rock-salt RbH (Fm-3m) was studied in PBEsol, where its mean atomic volume equals 26 A^3/atom. Measurements on it find a volume of 27.50 Å³/atom (diffraction).
Within PET-OMAD-S (machine-learned potential), B2NP (P-4m2) (remark: without LO-TO splitting) is found to have a maximum zone-center phonon frequency (no LO-TO splitting) of 910 cm-1.
Ba2SnTe3 (P-3m1) was studied in r2SCAN+rVV10, where its calculated density equals 5.45 g/cm^3, its energy relative to competing phases equals 55 meV per atom and its E_coh equals 4.02 eV per atom.
Na5NiS4 (I-42m) was studied in r2SCAN+rVV10, where its largest atomic magnetic moment equals 1.62 Bohr magnetons, its Js equals 0.00 T and its energy gain of the FM state over the most stable alternative spin configuration equals -16 meV per magnetic atom.
Within r2SCAN+rVV10, RbAuS (Cmcm) is found to have a net magnetic moment μ of 0.0 μ_B/atom.
Ca3In2Te4 (R-3m) was studied in r²SCAN, where its calculated density equals 4.72 g/cm^3 and its E_coh equals 3.57 eV per atom.
LiSbSe2 (Fd-3m) was studied in r²SCAN, where its calculated density equals 5.12 g/cm^3, its energy relative to competing phases equals 19 meV per atom and its E_coh equals 2.99 eV per atom.
Within PBEsol, RbN2 (I4/mmm) (constrained to the RbO2 lattice) is found to have an elastic modulus C44 of 4.44 GPa, a Drude plasma energy ħω_p averaged over directions of 3.780 eV, an in-plane Drude plasma frequency of 3.305 eV, an intraband plasma frequency ωp (E ∥ c) of 4.586 eV, a ρ0λ averaged over transport directions of 15.42 10⁻¹⁶ Ω m² and a product of resistivity and electron mean free path in the ab plane of 20.18 10⁻¹⁶ Ω m².
hexagonal La2O2S (P-3m1) (+1.5% biaxial strain in the (0001) plane) was studied in HSE06@PBE, where its computed direct band gap equals 4.929 eV.
γ-Fe was studied in PBE (remark: not the ground state; doubtful), where its calculated density equals 8.807 g/cm^3 and its mean NN distance equals 2.460 Å. When Fe (Fm-3m) is measured, the density is 7.65 g/cm³ (γ, fcc, high-temperature phase).
Within HSE06, Bi2O3 (R-3c) is found to have a computed E_gap of 3.2 eV. As measured, Bi2O3 (cubic) has a band gap of 2.9 eV (300 K, approximate).
BaGaSiH (P3m1) was studied in PBEsol, where its bulk modulus equals 53 GPa.
Within r2SCAN+U, NaNi2O4 (R-3m) is found to have a ΔEf of -1.1 eV per atom.
Ir5Sb3Te5Se2 (Cm) was studied in r2SCAN+rVV10, where its calculated density equals 10.27 g/cm^3, its energy relative to competing phases equals 81 meV per atom and its E_coh equals 4.66 eV per atom.
BaYCuSe3 (Cmcm) (gap: HSE06, wavelength: 589, thickness: 500) was studied in r2SCAN+rVV10 with independent particles and HSE06's gap, where absorption reaches 1 per μm (remark: by direct transitions alone, 0.72 eV above the indirect gap), where its photon energy at α = 1 × 10⁴ cm⁻¹ equals 2.50 eV.
stibiocolumbite (SbNbO4) ((001)-plane biaxial strain: +0.5%) was studied in r²SCAN, where its lowest ω_opt(Γ) (< 0 if imaginary) equals 41.86 cm-1, its ε∞ (isotropic average) equals 5.568 and its isotropically averaged refractive index n(λ → ∞) equals 2.360. Experiment gives unstrained SbNbO4 (stibiocolumbite, Pna21) a refractive index of 2.4588 (single crystal, at 589 nm, greatest principal value).
Li4CdP2 (R3m) was studied in r2SCAN+rVV10, where its mean atomic volume equals 15 A^3/atom.
Within r²SCAN, Cu2SiTe3 (Imm2) is found to have a calculated density of 5.72 g/cm^3, an energy relative to competing phases of 20 meV per atom, an E_coh of 3.32 eV per atom and a D(EF) of 0.12 per eV per atom. As measured, Cu2SiTe3 (cubic or tetragonal) has a density of 5.47 g/cm³ (300 K).
Within PBEsol, MgO (Fm-3m) ((111)-plane biaxial strain: +1%) is found to have a mean atomic volume of 9 A^3/atom. In experiments on unstrained MgO (Fm-3m), the volume is 9.34 Å³/atom (diffraction).
Within r²SCAN, Lu2VPO8 (I-4m2) is found to have a conduction-band effective mass of 1.86 m_0.
Within r2SCAN, of the electrons alone, Cs2TlBiCl6 (R-3) is found to have a refractive index anisotropy (Δn) of 0.039 and a refractive index (RI) of 1.856.
Ba2Ag2Te3 (R-3m) was studied in r2SCAN+rVV10, where its electron effective mass for density of states calculations equals 1.25 m_0, its lightest principal electron mass equals 0.46 m_0, its largest principal value of the conduction-band effective mass tensor equals 0.80 m_0, its interband spacing to the next-higher band at the electron band edge equals 0.74 eV, its m*_DOS,h equals 0.98 m_0 and its mh* along the lightest direction equals 0.48 m_0.
Within PBE, antifluorite Rb2S (Fm-3m) (+1.5% uniaxial strain along [001]) (remark: doubtful) is found to have a mh* (harmonic average over directions) of 2.696 m_0.
YFe4Si2 (Pnnm) was studied in r²SCAN, where its ΔEf equals -0.4 eV per atom.
Cs2TeSe4 (Cmcm) was studied in evGW0, where its computed E_gap equals 2.2 eV.
Within HSE06, Ca2TiF6 (Immm) is found to have a computed direct band gap of 3.35 eV.
YScInN3 (P3m1) was studied in PET-OMat-S+D3(BJ) (machine-learned potential), where its GH equals 101.5 GPa, its Young's modulus (Voigt–Reuss–Hill average) equals 255.4 GPa, its elastic modulus C11 equals 338.6 GPa, its elastic modulus C12 equals 108.3 GPa, its elastic modulus C13 equals 93.46 GPa and its elastic modulus C33 equals 320.7 GPa.
Within r2SCAN+U, Mn2(BF4)F3 (C2) is found to have a largest atomic magnetic moment of 4.12 Bohr magnetons, a Js of 0.00 T and an energy gain of the FM state over the most stable alternative spin configuration of -17 meV per magnetic atom.
Within r²SCAN, NaUOsO6 (Cm) is found to have a calculated density of 7.41 g/cm^3 and an E_coh of 5.74 eV per atom.
TaNbNF7 (P2_1) was studied in the Bethe-Salpeter equation (on r2SCAN's bands), where its BSE binding energy of the lowest singlet exciton equals 1.528 eV, its E(first bright exciton) − E(S1) equals 0.000 meV, its energy of the first non-dark singlet exciton relative to the lowest singlet equals 0.000 meV, its total oscillator strength f_tot of the first bright exciton equals 1.42 per nm³, its lowest bright exciton oscillator strength for optimally polarised light equals 4.3 per nm³ and its exciton singlet–triplet splitting equals 332.0 meV.
CuSn2P2 (R-3m) was studied in PBE, where its net magnetic moment μ equals 0.0 μ_B/atom.
BaCu2S2 (I4/mmm) was studied in r2SCAN+rVV10, where its hole effective mass in the heaviest direction equals 3.52 m_0, its energy separation to the next band at the valence band maximum equals 0.00 eV, its smallest splitting between the lowest and next conduction bands near the conduction band minimum equals 1.31 eV and its smallest energy separation to the next band among states near the valence band maximum equals 0.00 eV.